First-principles data

Eu2Pt2In (C2/c, monoclinic) was studied in r2SCAN meta-GGA, where its rigidity modulus equals 29.4 GPa, its Young's modulus equals 78.2 GPa, its Poisson's coefficient ν equals 0.33, its crystallographic density Dx equals 11.3 g/cm^3, its bulk modulus B equals 76.2 GPa and its universal elastic anisotropy (AU) equals 0.13.

Ba3MnGe2O8 (P-3m1, trigonal) was studied in r2SCAN+U, where its rigidity modulus equals 46.2 GPa, its Young's modulus equals 119 GPa, its Poisson's coefficient ν equals 0.28, its crystallographic density Dx equals 5.71 g/cm^3, its bulk modulus B equals 91.1 GPa and its universal elastic anisotropy (AU) equals 0.51.

Within r2SCAN meta-GGA, Sc3HfFe8 (R3m) is found to have a rigidity modulus of 78.0 GPa, a Young's modulus of 197 GPa, a Poisson's coefficient ν of 0.26, a crystallographic density Dx of 7.25 g/cm^3, a bulk modulus B of 137 GPa and a universal elastic anisotropy (AU) of 0.12.

Within r2SCAN+rVV10, Ag2GeTe2S (Cmc21, orthorhombic) is found to have a rigidity modulus of 13 GPa and a Young's modulus of 35 GPa.

Within r2SCAN+U, Ba2FeF6 (Cmce, orthorhombic) is found to have a rigidity modulus of 21.1 GPa, a Young's modulus of 56.5 GPa, a Poisson's coefficient ν of 0.34, a crystallographic density Dx of 4.55 g/cm^3, a bulk modulus B of 58.9 GPa and a universal elastic anisotropy (AU) of 0.18.

Within r2SCAN meta-GGA, PtGe2 (P21/c, monoclinic) is found to have a rigidity modulus of 35.8 GPa, a Young's modulus of 98.0 GPa, a Poisson's coefficient ν of 0.37, a crystallographic density Dx of 10.3 g/cm^3, a bulk modulus B of 120 GPa and a universal elastic anisotropy (AU) of 1.3.

Within r2SCAN meta-GGA, TmZn5 (P63/mmc, hexagonal) is found to have a rigidity modulus of 51.7 GPa, a Young's modulus of 131 GPa, a Poisson's coefficient ν of 0.26, a crystallographic density Dx of 8.43 g/cm^3, a bulk modulus B of 91.7 GPa and a universal elastic anisotropy (AU) of 0.08.

Within r2SCAN meta-GGA, PaIrSn (F-43m, cubic) is found to have a rigidity modulus of 53 GPa and a Young's modulus of 142 GPa.

Nb4CrSi3 (I4/mcm, tetragonal) was studied in r2SCAN meta-GGA, where its rigidity modulus equals 113 GPa, its Young's modulus equals 283 GPa, its Poisson's coefficient ν equals 0.25, its crystallographic density Dx equals 6.89 g/cm^3, its bulk modulus B equals 188 GPa and its universal elastic anisotropy (AU) equals 0.20.

Within r2SCAN meta-GGA, Gd2ZrO5 (Cmcm, orthorhombic) is found to have a rigidity modulus of 43.9 GPa, a Young's modulus of 120 GPa, a Poisson's coefficient ν of 0.36, a crystallographic density Dx of 6.23 g/cm^3, a bulk modulus B of 144 GPa and a universal elastic anisotropy (AU) of 3.0.

Within r2SCAN meta-GGA, NbGe (P213, cubic) is found to have a rigidity modulus of 84 GPa and a Young's modulus of 216 GPa.

Within r2SCAN meta-GGA, Mo2RhPt (Pmm2) is found to have a rigidity modulus of 161 GPa, a Young's modulus of 408 GPa, a Poisson's coefficient ν of 0.27, a crystallographic density Dx of 13.8 g/cm^3, a bulk modulus B of 294 GPa and a universal elastic anisotropy (AU) of 0.11.

MnGa2Se4 (P-42m, tetragonal) was studied in r2SCAN+rVV10, where its rigidity modulus equals 22.3 GPa, its Young's modulus equals 57.7 GPa, its Poisson's coefficient ν equals 0.29, its crystallographic density Dx equals 4.93 g/cm^3, its bulk modulus B equals 45.5 GPa and its universal elastic anisotropy (AU) equals 1.3. Measurements on MnGa2Se4 (low-pressure tetragonal phase, I-4) find a bulk modulus of 44 GPa (high-pressure X-ray diffraction).

Within r2SCAN meta-GGA, Nb6Cr5Al (Immm) is found to have a rigidity modulus of 59.8 GPa, a Young's modulus of 159 GPa, a Poisson's coefficient ν of 0.33, a crystallographic density Dx of 7.73 g/cm^3 and a bulk modulus B of 158 GPa.

Pr2IrAg (P21/m, monoclinic) was studied in r2SCAN meta-GGA, where its rigidity modulus equals 20 GPa and its Young's modulus equals 54 GPa.

Y6N5F (C2/m, monoclinic) was studied in r2SCAN meta-GGA, where its rigidity modulus equals 107 GPa and its Young's modulus equals 260 GPa.

BaSc4In5 (P4/mmm, tetragonal) was studied in r2SCAN meta-GGA, where its rigidity modulus equals 22.1 GPa, its Young's modulus equals 58.6 GPa, its Poisson's coefficient ν equals 0.33, its crystallographic density Dx equals 5.93 g/cm^3, its bulk modulus B equals 56.7 GPa and its universal elastic anisotropy (AU) equals 11.

Within r2SCAN meta-GGA, colquiriite-type LiSrGaF6 is found to have a rigidity modulus of 28.8 GPa, a Young's modulus of 74.9 GPa, a Poisson's coefficient ν of 0.30, a crystallographic density Dx of 3.89 g/cm^3, a bulk modulus B of 62.8 GPa and a universal elastic anisotropy (AU) of 1.7.

Within r2SCAN meta-GGA, Ti2Nb6Mo (P-1) is found to have a rigidity modulus of 43.3 GPa, a Young's modulus of 120 GPa, a Poisson's coefficient ν of 0.38, a crystallographic density Dx of 7.90 g/cm^3, a bulk modulus B of 165 GPa and a universal elastic anisotropy (AU) of 0.41.

Within r2SCAN meta-GGA, LiClO4 (Pnma, orthorhombic) is found to have a rigidity modulus of 18.0 GPa, a Young's modulus of 45.1 GPa, a Poisson's coefficient ν of 0.25, a crystallographic density Dx of 2.50 g/cm^3, a bulk modulus B of 28.7 GPa and a universal elastic anisotropy (AU) of 0.81. Measurements on it find a density of 2.4284 g/cm³ (298 K).

Within r2SCAN meta-GGA, AgZn7Al12 (R-3, rhombohedral) is found to have a rigidity modulus of 6.3 GPa, a Young's modulus of 18.3 GPa, a Poisson's coefficient ν of 0.46, a crystallographic density Dx of 4.57 g/cm^3, a bulk modulus B of 79.1 GPa and a universal elastic anisotropy (AU) of 6.8.

Within r2SCAN meta-GGA, Be2PH (Pm, monoclinic) is found to have a rigidity modulus of 59.9 GPa, a Young's modulus of 143 GPa, a Poisson's coefficient ν of 0.19, a crystallographic density Dx of 1.88 g/cm^3, a bulk modulus B of 73.9 GPa and a universal elastic anisotropy (AU) of 0.62.

Ag2ZnAl2 (C2/c, monoclinic) was studied in r2SCAN meta-GGA, where its rigidity modulus equals 36.4 GPa, its Young's modulus equals 97.0 GPa, its Poisson's coefficient ν equals 0.33, its crystallographic density Dx equals 6.96 g/cm^3, its bulk modulus B equals 91.4 GPa and its universal elastic anisotropy (AU) equals 1.2.

V2Pd9Zn (P4/mmm, tetragonal) was studied in r2SCAN meta-GGA, where its rigidity modulus equals 66.8 GPa, its Young's modulus equals 178 GPa, its Poisson's coefficient ν equals 0.33, its crystallographic density Dx equals 10.7 g/cm^3, its bulk modulus B equals 179 GPa and its universal elastic anisotropy (AU) equals 1.3.

Ba2CdTe3 (Pnma, orthorhombic) was studied in r2SCAN meta-GGA, where its rigidity modulus equals 16 GPa and its Young's modulus equals 42 GPa.

Ca2Rh2O7 (Fd-3m) was studied in r2SCAN meta-GGA, where its rigidity modulus equals 80.0 GPa, its Young's modulus equals 206 GPa, its Poisson's coefficient ν equals 0.29, its crystallographic density Dx equals 5.02 g/cm^3, its bulk modulus B equals 162 GPa and its universal elastic anisotropy (AU) equals 0.15.

C3H8Cl5N2NaO2Os (P-1) was studied in r2SCAN+rVV10, where its rigidity modulus equals 7.0 GPa, its Young's modulus equals 18.4 GPa, its Poisson's coefficient ν equals 0.32, its crystallographic density Dx equals 2.84 g/cm^3, its bulk modulus B equals 16.2 GPa and its universal elastic anisotropy (AU) equals 1.2.

Within r2SCAN+U, MnSc2TiO6 (P21/c) is found to have a rigidity modulus of 76.2 GPa, a Young's modulus of 190 GPa, a Poisson's coefficient ν of 0.25, a crystallographic density Dx of 4.42 g/cm^3, a bulk modulus B of 114 GPa and a universal elastic anisotropy (AU) of 0.74.

Within r2SCAN+U, RbCrV2O7 (P2/c, monoclinic) is found to have a rigidity modulus of 43.7 GPa, a Young's modulus of 109 GPa, a Poisson's coefficient ν of 0.24, a crystallographic density Dx of 4.23 g/cm^3, a bulk modulus B of 57.6 GPa and a universal elastic anisotropy (AU) of 2.2.

Within r2SCAN meta-GGA, Y2Zn15Ga2 (R-3m) is found to have a rigidity modulus of 62.8 GPa, a Young's modulus of 154 GPa, a Poisson's coefficient ν of 0.22, a crystallographic density Dx of 7.24 g/cm^3, a bulk modulus B of 92.7 GPa and a universal elastic anisotropy (AU) of 0.04.

CuAu4Al3 (I4/mmm, tetragonal) was studied in r2SCAN meta-GGA, where its rigidity modulus equals 24.6 GPa, its Young's modulus equals 69.9 GPa, its Poisson's coefficient ν equals 0.42, its crystallographic density Dx equals 12.4 g/cm^3, its bulk modulus B equals 145 GPa and its universal elastic anisotropy (AU) equals 8.3.

Nb4Ir5Al (P4/mmm, tetragonal) was studied in r2SCAN meta-GGA, where its rigidity modulus equals 121 GPa, its Young's modulus equals 317 GPa, its Poisson's coefficient ν equals 0.31, its crystallographic density Dx equals 14.7 g/cm^3, its bulk modulus B equals 272 GPa and its universal elastic anisotropy (AU) equals 0.33.